First-principles data

When tetragonal AgCa₂YSe₄ (I4/mmm) is calculated with r2SCAN+rVV10, the density is 4.96 g/cm³, the ΔE vs. competing phases is 23 meV per atom and the atomisation energy per atom is 4.70 eV per atom.
We ran Boltzmann equation in PET-MAD, on a structure that the potential relaxed and DFT didn't on TlLaSe4 (P4/n) (temperature: 300) and found that its off-diagonal fraction κOD/κL at 300 K (phonon Boltzmann transport, MLFF) is 18 %, its MLIP-BTE ratio of four-phonon to total scattering for heat-conducting modes at T = 300 K is 13 % and its cutoff MFP giving half of the total lattice thermal conductivity at 300 K by the BTE with a machine-learned force field is 8.6 nm.
We ran r2SCAN+rVV10 on rhombohedral Na₂BiCuBr₆ (R3) and found that its atomic volume is 29.5 Å³ per atom.
We ran DFT-PBE on bcc elemental sodium (under 8 GPa pressure) and found that its density of states within about 0.2 eV of the Fermi energy is 0.358 states/eV per atom and its mean carrier speed at the Fermi energy is 11.76 10⁵ m/s.
We ran DFT-HSE06 on Li3YBr6 (C2/c) and found that its calculated minimum direct band gap is 5.38 eV.
We ran DFT-r2SCAN on B1 aluminium nitride and found that its calculated band gap is 5.44 eV. Measurements on AlN (hexagonal, P63mc) find a band gap of 6.28 eV (0 K).
When rhombohedral sodium hexafluoroarsenate(V) (R3̄) is calculated with r2SCAN+rVV10, the total magnetic moment per atom is 0.00 μB per atom.
When monoclinic K₃As₁₁ (C2) is calculated with DFT-r2SCAN, the formation energy is -0.31 eV per atom.
We ran PBE+D3(BJ) on a 2D slab of monoclinic Hf₂ZrS₆ (C2/m) (1 layer thick) and found that its cleaving energy is 0.39 J/m2.
We ran DFT-HSE06 on orthorhombic SrPbTi₂O₆ (Imm2) (+3% uniaxial strain parallel to [001]) (remark: doubtful: it includes the strain energy of another functional's geometry) and found that its energy difference ΔE with respect to the unstrained lattice is 6.164 meV per atom.
We ran r2SCAN+rVV10 on La4OTe4 (P-43m) and found that its formation energy is -2.21 eV per atom.
We ran EAM (force field) on L12 AgPt3 (Pm-3m) and found that its atomic volume is 15.1 Å³ per atom. Measurements on it find a volume of 14.83 Å³/atom (diffraction).